r2SCAN with spin–orbit coupling run on C9H17CoN6 (P-1) finished: spin splitting of the valence band = 0.00 meV, spin-splitting parameter α of the valence band = 0.00 eV Å, spin splitting of the conduction band = 0.00 meV, spin-splitting strength α in the conduction band = 0.00 eV Å
r2SCAN run on Zr-Rh-Pt-Au compound ZrRhPtAu (Pmmm) finished: Au 5d electron count per atom (filled states) = 9.5, centroid of the occupied Au 5d PDOS (EF = 0) = -5.92 eV
r2SCAN run on Fe-Co compound Fe2Co (Cmcm) finished: logarithmic derivative of the magnetic moment with respect to volume = 0.40, bulk modulus B = 196 GPa
r2SCAN+rVV10 shifted to the HSE06 gap run on cesium barium thorium sulfide (Cs2BaThS4) (P2/m) finished: n(0) = 2.10, high-frequency dielectric constant ε∞ = 4.39, index of refraction n for 589 nm light = 2.19, long-wavelength Δn = 0.085, birefringence at 589 nm = 0.105, Abbe's number = 15
r2SCAN with hybrid band edges run on amorphous GaNbO4 on 4H-SiC (remark: a learned potential made the glass; this method failed a lab check: barrier for electrons) finished: conduction band offset (insulator relative to the semiconductor) = 0.086 eV
r2SCAN run on Pb6Cd4Se4TeS5 (Pm) finished: average of the 6 shortest interatomic distances from the Cd site = 2.883 angstrom
r2SCAN with spin–orbit coupling run on SrTe2 (I4/mcm), holes (remark: The undoped crystal's own electrons and holes change the coefficient by 10 μV/K or more up to 10¹⁸ per cm³ at 600 K and up to 10¹⁹ at 900 K, and the second set's often at heavier doping and lower temperature too. Those values, of which some even have their sign reversed, hang on the gap, and on giving electrons and holes the same relaxation time. r2SCAN usually makes a gap too narrow. HSE06 gives these bands a gap of 0.84 eV) finished: S at carrier concentration 1e+18 cm⁻³ and T = 900 K = -16 μV/K, S at carrier concentration 1e+19 cm⁻³ and T = 900 K = 163 μV/K, S at carrier concentration 1e+20 cm⁻³ and T = 900 K = 168 μV/K
PET-OMAD-S (machine-learned potential) run on LuSi2TaO8 (I-4) (remark: without LO-TO splitting) finished: ω_max(Γ) = 858 cm^-1
vdW-DF2 run on magnesium copper phosphide (MgCuP) (P63mc), (11-20) face, 5.9 Å film (remark: doubtful: the cells may differ in a second way, such as a distortion that only some of them made, so their differences needn't come from the stated change) finished: VBM depth below vacuum = 5.07 eV
r2SCAN run on FeBeSi (P63/mmc) finished: volumetric mass density = 5.19 g/cm³, E_coh per atom = 4.40 eV per atom, density of states at the Fermi energy = 0.259 per eV per atom [measured: FeBeSi (Γ): density 5.13 g/cm³]
r2SCAN run on NaGeCl3 (R3c), +0.75% biaxial strain in the (0001) plane finished: minimum optical phonon frequency ω_min at the Γ point (imaginary modes negative) = 37.32 cm^-1, relative permittivity εr (electronic contribution, averaged over directions) = 2.683, orientationally averaged refractive index in the long-wavelength limit = 1.638, refractive index difference ne − no = -0.033
rev-vdW-DF2 run on rhombohedral Bi2Te3 (R-3m) finished: incompressibility = 29 GPa [measured: bulk modulus 32.5 GPa (alpha, rhombohedral tetradymite)]